Computed values

According to r2SCAN, Li$_2$CdSiS$_2$Se$_2$ in Cc, No. 9 (-1.5% (001) biaxial strain) has a theoretical band gap E$_g$ of 2.5 eV.

According to HSE06+D3(BJ), substitutional P on the S site (PS) in AgBiSBr$_2$ in Cmcm, No. 63 (sublattice concentration 1/6) (remark: doubtful: it includes the strain energy of another functional's geometry) has a substitution energy E$_{sub}$ of 2.0 eV.

At the r2SCAN level, Ba$_2$Mg$_2$As$_2$O in C2/m, No. 12 shows a √⟨u²⟩ per Cartesian component for Ba at 298 K of 0.107 Å, a √⟨u²⟩ per Cartesian component for Mg at 298 K of 0.092 Å, a √⟨u²⟩ per Cartesian component for As at 298 K of 0.092 Å and a √⟨u²⟩ per Cartesian component for O at 298 K of 0.125 Å.

Experiment gives unstrained ZnSnP2 (I-42d) a hole mobility of 55 cm²/(V s) (295 K). At the PBEsol on HSE06 bands+SOC level, zinc tin phosphide (ZnSnP$_2$) in P-4m2, No. 115 (-2% (001) biaxial strain) shows an orientation-averaged electron mobility at 300 K of 1259 cm²/Vs, an average electron mobility μ$_e$ parallel to the strain plane at 300 K of 1186 cm²/Vs, an out-of-plane component of the electron mobility μ$_n$ under in-plane strain (300 K) of 1405 cm²/Vs, a hole mobility μ$_h$ at 300 K (averaged over directions) of 342.9 cm²/Vs, a mean in-plane hole mobility at 300 K (plane of strain) of 342.5 cm²/Vs and a hole drift mobility perpendicular to the plane of strain (T = 300 K) of 343.5 cm²/Vs.

At the HSE06 level, the ordered CdTe$_{0.75}$S$_{0.25}$(010) surface in Pmm2, No. 25 (CdTe termination above CdS, from the bulk band edges) shows a CBM depth below vacuum of 4.5 eV.

At the r2SCAN level, ordered Mg$_{0.25}$Zn$_{0.75}$ in Pmmn, No. 59 shows a hyperbolic bandwidth of 0.00 eV and an average interband dielectric loss factor ε″ over the 800–2500 nm band of 49.

According to r2SCAN+rVV10, Ba2InBiAs in #11 has an electric field gradient V$_{zz}$ at In of -9.31 ×10²¹ V/m², an EFG asymmetry (In) of 0.25, an absolute value of eQV_zz/h at the indium nucleus of 174 MHz, a position of the highest-frequency peak in the indium NQR spectrum of 28.8 MHz, an electric field gradient V$_{zz}$ at Bi of -41.3 ×10²¹ V/m² and an EFG asymmetry (Bi) of 0.51.

At the PET-OMAD-S (machine-learned potential) level, InBi$_2$ in P6/mmm, No. 191 shows a volume of 30 Å^3/atom.